First-principles data

With r²SCAN, we obtain for tetragonal MgZnTe2 in P-4m2, #115 (-1.5% equibiaxial strain in (001)) a cell length a of 4.365 angstrom, a unit-cell parameter c of 12.89 angstrom, a calculated density of 4.665 g cm⁻³, a mean nearest-neighbor separation of 2.699 angstrom, a shortest Te–neighbor distance in the first coordination shell of 2.655 angstrom and a longest Te–neighbour distance in the first coordination sphere of 2.773 angstrom.
In experiments on Y3GaO6 (Cmc21), a = 8.843, b = 11.098, c = 5.398 Å (powder, 295 K, X-ray diffraction, on the paper's own axes). Calculations on Y3GaO6 in Cmc21 (+2.4% uniaxial strain along [100]) with HSE yield a cell length a of 9.042 angstrom, a lattice constant b of 11.02 angstrom, a unit-cell parameter c of 5.364 angstrom, a calculated density of 5.372 g cm⁻³, a mean nearest-neighbor separation of 2.031 angstrom and a shortest Y–neighbor distance in the first coordination shell of 2.195 angstrom.
Calculations on S substituting for P (next to 1 B) in GaAlBP3 in P3m1 (1 in 27) with r²SCAN yield a cell length a of 3.637 angstrom, a unit-cell parameter c of 9.117 angstrom, a mean separation between the doped site and its nearest neighbour (NN) of 2.051 angstrom and a relative change in mean atomic volume of -0.467 %.
Calculations on trigonal URuSn in P31m, #157 with GGA-PBEsol yield a cell length a of 7.225 angstrom and a unit-cell parameter c of 3.957 angstrom.
With r²SCAN, we obtain for rhombohedral Al4HfZr2C6 in R3m, #160 a cell length a of 3.330 angstrom and a unit-cell parameter c of 49.09 angstrom.
With r²SCAN, we obtain for orthorhombic WMoSiN in Pmm2, #25 a cell length a of 2.782 angstrom, a lattice constant b of 2.976 angstrom, a unit-cell parameter c of 6.169 angstrom, a calculated density of 10.46 g cm⁻³ and a mean nearest-neighbor separation of 2.265 angstrom.
With HSE, we obtain for BaGaAlSe4 in P4/nbm (+0.75% biaxial strain in the (001) plane) a cell length a of 8.180 angstrom, a unit-cell parameter c of 6.223 angstrom, a calculated density of 4.385 g cm⁻³, a mean nearest-neighbor separation of 2.551 angstrom, a shortest Al–neighbor distance in the first coordination shell of 2.398 angstrom and a longest Al–neighbour distance in the first coordination sphere of 2.398 angstrom.
With r²SCAN, we obtain for Mg replacing Sr in cubic Sr2OsH6 in Fm-3m, #225 (1/8 substitution) a cell length a of 7.513 angstrom, a mean dopant–neighbour distance over the 12 closest atoms of 2.596 angstrom and a relative change in mean atomic volume of -4.022 %.
With r²SCAN, we obtain for monoclinic Cu2ZnSnSe3Te in Cm, #8 (+1.2% equibiaxial strain in (001)) a cell length a of 8.331 angstrom, a lattice constant b of 8.268 angstrom, a unit-cell parameter c of 7.071 angstrom, a calculated density of 5.689 g cm⁻³, a mean nearest-neighbor separation of 2.469 angstrom and a shortest Zn–neighbor distance in the first coordination shell of 2.485 angstrom.
Measurements on Zr5Sn3 (P63/mcm) find a = 8.461, c = 5.777 Å (hexagonal Mn5Si3-type, powder XRD Rietveld refinement). Calculations on hexagonal Zr5Sn3 in P6_3/mcm, #193 with B3LYP yield a cell length a of 8.579 angstrom and a unit-cell parameter c of 5.841 angstrom.
With rVV10, we obtain for Gd replacing Hf in 1T-HfTe2 (1/9 substitution) a cell length a of 4.058 angstrom, a unit-cell parameter c of 6.724 angstrom, a mean dopant–neighbour distance over the 6 closest atoms of 3.058 angstrom and a relative change in mean atomic volume of 1.826 %.
Calculations on trigonal TiNb3CN3 in P3m1, #156 (uniaxial strain ε = -3.6% along [11-20]) with r²SCAN yield a cell length a of 3.033 angstrom, a unit-cell parameter c of 10.84 angstrom, a calculated density of 7.472 g cm⁻³, a mean nearest-neighbor separation of 2.168 angstrom, a shortest Nb–neighbor distance in the first coordination shell of 2.165 angstrom and a longest Nb–neighbour distance in the first coordination sphere of 2.297 angstrom.